First-principles data

PBE predicts that NiTa₇ in #200 has a cell volume per atom of 17.6 Å3/atom.
r²SCAN predicts that CoF₄ (cobalt tetrafluoride) in #64 has a density of 3.68 g cm⁻³, a formation energy with respect to competing phases of 11 meV per atom and a crystal binding energy relative to isolated atoms of 3.45 eV/atom.
r²SCAN predicts that LaGdO3 in R3c has a maximum local magnetic moment of 6.85 Bohr magnetons, a saturation magnetisation μ_0M_s of 0.00 T and an E(lowest non-FM order) − E(FM) of -1 meV per magnetic atom.
r2SCAN+U predicts that MnNaCl₄ in #14 has a cell volume per atom of 23.9 Å3/atom.
r²SCAN predicts that L10 PtZn in P4/mmm has a cell volume per atom of 14.2 Å3/atom. In experiments on PtZn (P4/mmm), the volume is 14.40 Å³/atom (diffraction).
Boltzmann equation in PET-MAD, on a structure that the potential relaxed and DFT didn't predicts that HfAlF₇ in #4 (temperature: 300) has an off-diagonal share of the lattice thermal conductivity at 300 K in an MLIP-based BTE calculation of 10 %, a relative weight of the four-phonon channel in the scattering of phonons that carry heat, from MLIP-based Boltzmann transport at 300 K of 7 % and a MLIP-BTE mean free path Λ_50 at 50% thermal conductivity accumulation at 300 K of 18.4 nm.
r2SCAN+rVV10 gives CaGeTe₂ in #166 a formation energy of -0.90 eV/atom.
SevenNet-l3i5+D3(BJ) (machine-learned potential) predicts that a freestanding sheet of HfSSe in #160 (N = 2 layers) has an energy of cleavage of 0.43 J m-2.